First-principles data

1. La₂NiPdSb₂ in P6̄m2, no. 187: r²SCAN number of 5d electrons per lanthanum atom in filled states 2.0, lanthanum 5d band centre (filled states only, Fermi level at zero) -2.76 eV, number of 4f electrons per lanthanum atom in filled states 0.2, lanthanum 4f band centre (filled states only, Fermi level at zero) -1.87 eV, number of 3d electrons per nickel atom in filled states 9.0, nickel 3d band centre (filled states only, Fermi level at zero) -1.57 eV
2. Bi₂InO₅ in Pnma, no. 62: r²SCAN Bi 6s PDOS at EF (states/eV/Bi atom) 0.17, Bi 6p PDOS at EF (states/eV/Bi atom) 0.015, In 5s PDOS at EF (states/eV/In atom) 0.002, In 5p PDOS at EF (states/eV/In atom) 0.022, O 2p PDOS at EF (states/eV/O atom) 0.19
3. Y2ScMg3 in P4/mmm: r²SCAN net magnetization 0.03 Bohr magnetons per atom
4. perovskite SmCrO₃: PBE+U lattice parameter along the a axis 5.598 Å, lattice parameter b 7.714 Å, cell parameter along the c axis 5.388 Å [observed: a = 3.812 Å (perovskite, cubic or pseudocubic perovskite cell, on the paper's own axes)]
5. Mg₃(BO₃)₂ in Pnnm, no. 58, O-site F, Wyck. 8h, x/a = 0.2, y/b = 0.7, z/c = 0.36: HSE06 transition level (-/+) above Ev 4.98 eV, transition level (-/+) below Ec 2.29 eV
6. LiCuMn₂O₆ in Cm, no. 8: r²SCAN+U average Bader charge of Li 0.91 e, average Bader charge of Cu 1.31 e, average Bader charge of Mn 1.99 e, average Bader charge of O -1.03 e
7. NaMnPO4 in Cmcm: HSE06 calculated bandgap 5.07 eV [observed: NaMnPO4 (Pnma): band gap = 5.18 eV (powder, UV-vis absorption)]
8. PbTi11N11 in P4/nmm: r²SCAN ΔHf -1.79 eV atom⁻¹
9. SrCaMgZn in P4mm, no. 99: r²SCAN electric field gradient Vzz at Zn -0.41 ×10²¹ V/m², electric field gradient asymmetry η at the zinc nucleus 0.00, Zn quadrupolar coupling constant CQ (absolute value) 1.20 MHz, highest nuclear quadrupole resonance frequency of zinc 0.361 MHz
10. La₅Ag₄ in C2/m, no. 12: r²SCAN (remark: metallic, and in good metals electrons carry most of the heat) bulk-to-shear modulus ratio 3.75, longitudinal sound velocity 2.95 km/s, transverse acoustic velocity 1.31 km/s, average elastic wave velocity vm 1.48 km/s, characteristic Debye temperature Θ 141 K, amorphous limit of the lattice thermal conductivity 0.32 W m⁻¹ K⁻¹
11. WP₂(010) on Nb₂O₅(001): r²SCAN+rVV10 minimum atom–atom distance between film and substrate 1.58 Å, interface dipole potential step ΔV -0.0662 eV
12. ZrGeAs in P4/nmm: r²SCAN DOS at EF 0.30 per eV per atom